Calculations on Fe$_{2}$I$_{8}$Pb (C2/m, monoclinic) with hybrid DFT (HSE06) yield a computed band gap E$_{g}$ of 2.02 eV. With PET-OMat-S (machine-learned potential), we obtain for CGe$_{3}$HfSi$_{3}$ (R3m, rhombohedral) an average volume per atom of 20.1 Å3/atom. With DFT (r2SCAN), we obtain for SrIn4 (C2/m) a reflectance at 450 nm of 68 %, a reflectance at 550 nm of 62 %, a reflectance at 633 nm of 62 % and a reflectance at 650 nm of 63 %. Calculations on TiMo2AlC2 (P63/mmc) with r2SCAN, quasi-harmonic to first order yield a mean linear thermal expansion coefficient at 300 K from r2SCAN of 6.8 10⁻⁶/K, a linear thermal expansivity α averaged from 300 K to 1000 K using the r2SCAN meta-GGA of 8.05 10⁻⁶/K, a mode-averaged Grüneisen parameter at 300 K calculated with the r²SCAN functional of 1.74 and a constant-volume thermal pressure coefficient at 300 K from the r2SCAN functional of 4.61 MPa/K. Measurements on it find a linear thermal expansion coefficient of 9 10⁻⁶/K (polycrystal, 98.3% dense, 350 to 1100 K). Calculations on GeLa$_{7}$P$_{5}$ (Cmcm, orthorhombic) with r2SCAN+rVV10 yield a shear modulus of 35.3 GPa, a modulus of elasticity of 90.1 GPa, a Poisson's ratio of 0.27, a ρ of 5.29 g/cm³, a B of 66.3 GPa and an elastic anisotropy index Aᵁ of 0.32. With DFT (r2SCAN), we obtain for the Ba$_{3}$O$_{7}$Ti$_{2}$(001) surface (I4/mmm, tetragonal) (terminated by BaO over TiO$_{2}$, from the bulk band edges) a surface ionization potential (IP) of 3.30 eV. Calculations on holes in Pb2MgWO6 (Fm-3m) with r2SCAN + spin-orbit coupling yield a thermoelectric power at 600 K and a carrier density of 1e+18 cm⁻³ of 629 μV/K, a thermoelectric power at 600 K and a carrier density of 1e+19 cm⁻³ of 432 μV/K, a thermoelectric power at 600 K and a carrier density of 1e+20 cm⁻³ of 247 μV/K and a thermoelectric power at 600 K and a carrier density of 1e+21 cm⁻³ of 138 μV/K. With DFT (r2SCAN), we obtain for BaPd$_{2}$S$_{4}$Sn (C2, monoclinic) a computed lowest direct energy gap with spin–orbit effects of 1.08 eV. With DFT (r2SCAN), we obtain for InNbNi (I4mm, tetragonal) an average Bader charge of Nb of 0.75 e, an average Bader charge of Ni of -0.66 e and an average Bader charge of In of -0.09 e. Calculations on Sb$_{6}$SnTe$_{10}$ (R$\bar{3}$m, rhombohedral) with r2SCAN+rVV10 yield an average Bader charge of Sn of 0.68 e, an average Bader charge of Sb of 0.60 e and an average Bader charge of Te of -0.43 e. With hybrid DFT (HSE06), we obtain for FeLiO$_{6}$Zr$_{2}$ (R3, rhombohedral) a largest single-site spin moment (m$_{max}$) of 4.189 Bohr magnetons. Calculations on AlCdCuTe$_{3}$ (Cm, monoclinic) with DFT (r2SCAN) yield a magnetization M of 0.00 μB per atom. Calculations on BaCrLa$_{2}$O$_{5}$ (Immm, orthorhombic) with r2SCAN+U yield a shortest Cr–O distance of 1.93 Å, a shortest La–O distance of 2.40 Å and a shortest Ba–O distance of 3.03 Å. Calculations on the XPS Zr 3d signal of rock salt zirconium carbide (reference: zirconium, in space group 194) with DFT (r2SCAN) yield a Fermi-level-referenced binding energy (BE) of 178.93 eV, a BE shift of 0.13 eV, an initial-state contribution to the core-level shift of -0.73 eV and a final-state contribution to the core-level shift of 0.86 eV. Calculations on CuTaTi (P4/nmm, tetragonal) with PET-OMat-S (machine-learned potential) yield a lowest ω$_{opt}$(Γ) (< 0 if imaginary) of 61.22 cm^-1. Calculations on Ag$_{7}$NaO$_{24}$Ta$_{8}$ (R3, rhombohedral) with DFT (r2SCAN) yield a compression modulus of 176 GPa. With hybrid DFT (HSE06), we obtain for O$_{4}$TiV (Cm, monoclinic) an average volume per atom of 11.2 Å3/atom. Calculations on B$_{2}$NdOs$_{2}$ (Fddd, orthorhombic) with DFT (r2SCAN) yield an absorption cross section per unit volume of a small sphere in water from 400 to 700 nm of 13 μm²/μm³ and an absorption cross section per unit volume of a small sphere in water from 700 to 1350 nm of 4.3 μm²/μm³. With r2SCAN+D3(BJ), we obtain for AlAsInP (P3m1, trigonal) (uniaxially strained by -1.5% along [1$\bar{1}$00]) a m$_{e}$* of 0.37 m₀. With r2SCAN+rVV10, we obtain for monoclinic cesium tetraiodocadmate (P2$_{1}$/m, monoclinic) a shear modulus of 4.1 GPa, a modulus of elasticity of 10.9 GPa, a Poisson's ratio of 0.33, a ρ of 4.43 g/cm³, a B of 10.2 GPa and an elastic anisotropy index Aᵁ of 4.4. With r2SCAN+rVV10, we obtain for melt-quenched amorphous HfO$_{2}$–Ta$_{2}$O$_{5}$ (68.4 mol% HfO$_{2}$, 31.6 mol% Ta$_{2}$O$_{5}$) (remark: a learned potential made the glass; this method failed its lab check; its conductivities tend to be low) an Allen-Feldman thermal conductivity at 600 K of 0.955 W/(m K). With DFT (r2SCAN), we obtain for Ge$_{4}$NiPd$_{3}$ (Pm, monoclinic) a nickel 3d occupation number per atom of 8.9, a centroid of the occupied Ni 3d PDOS (E$_{F}$ = 0) of -2.37 eV, a palladium 4d occupation number per atom of 9.2, a centroid of the occupied Pd 4d PDOS (E$_{F}$ = 0) of -4.08 eV, a germanium 4s occupation number per atom of 1.5 and a centroid of the occupied Ge 4s PDOS (E$_{F}$ = 0) of -9.00 eV. With r2SCAN+rVV10, we obtain for TiMnAuP (P4/mmm) (remark: the magnetic order is undecided) a largest local moment of 2.17 Bohr magnetons, a magnetization of 0.37 T, an absolute value of the spin polarization at E$_{F}$ of 33 % and an energy of the lowest non-ferromagnetic order relative to the ferromagnetic state of 2 meV per magnetic atom. With r2SCAN+U, we obtain for O$_{18}$ThU$_{8}$ (P$\bar{1}$, triclinic) a magnitude of m$_{s}$(U) with SOC of 1.58 Bohr magnetons.